Calculated properties

At the LDA level, a 2D sheet of VS2 (vanadium disulfide) (P-3m1) (1 layer) shows an E_vac − E_F of 5.7 eV.
At the r²SCAN+rVV10 level, SrAl2Si2 (P-3m1) shows a volume per atom of 22 Å³ per atom.
According to PBE, ThMn2AlGe (I4mm) has a maximum local magnetic moment of 2.72 μB, a volume magnetization μ_0M of 0.00 T, an absolute DOS spin polarization at E_F of 0.0 % and a ferromagnetic stabilization energy relative to the lowest competing magnetic order of -12 meV per magnetic atom.
According to r2SCAN, a Ba2IrPt(10-10) slab (P-3m1) has an E_vac − E_F of 1.8 eV.
At the r2SCAN level, rock-salt yttrium monosulfide (Fm-3m) shows a volume per atom of 21 Å³ per atom. When it is measured, the volume is 20.65 Å³/atom (diffraction).
According to r2SCAN, NaYBr4 (P2/c) has a magnetic moment of 0.0 μ_B/atom.
According to r²SCAN+rVV10, WCoSi (Pnma) has a formation energy of -0.3 eV per atom.
According to DD-r²SCANH with spin-orbit coupling, LiCuS (P4/nmm) has a calculated bandgap energy of 2.7 eV. In the lab, LiCuS (phase not stated) shows an optical gap of 2.5 eV (assuming forbidden direct transition, sputtered film, optical transmission and reflection).
At the r2SCAN level, LaMgNSe (P3m1) (remark: without LO-TO splitting) shows an ω_max(Γ) of 575 cm^-1.
According to r2SCAN, Ni6GaTe2 (I4mm) has a magnetic moment of 0.0 μ_B/atom.
At the PBEsol level, NiMo (Pm-3m) shows a mean density of states in a window of roughly ±0.2 eV centred on E_F of 1.527 states/eV per atom, a Drude plasma energy ħω_p averaged over directions of 6.832 eV and a direction-averaged ρλ of 4.424 10⁻¹⁶ Ω m².
At the LDA level, Pt (platinum) (+2.4% biaxial strain in the (001) plane, other dimensions held) shows a resistivity–mean free path product in the basal plane of 3.569 10⁻¹⁶ Ω m², a ρ_0λ along c of 3.474 10⁻¹⁶ Ω m², an E(ε) − E(0) of 32.09 meV per atom and an average in-plane normal stress (+ tensile, − compressive) of 13.50 GPa.
According to HSE06, Li2O (Fm-3m) has a formation energy of -1.9 eV per atom. As measured, it has a formation enthalpy of -597.9 kJ/mol (cubic, 298.15 K).
According to r2SCAN, CeCr2Si2C (P4/mmm) has a calculated density of 6.06 g/cm3, a formation energy ΔE_cp relative to the most competing phases of -39 meV per atom, an E_coh of 5.09 eV per atom and an electronic density of states at the Fermi level N(E_F) of 0.75 per eV per atom.
According to r2SCAN, ordered ZnSn0.5Ge0.5As2 (I-4) has a formation energy of -0.2 eV per atom.
At the LDA level, Zr6H7 (R3m) shows a volume per atom of 12 Å³ per atom.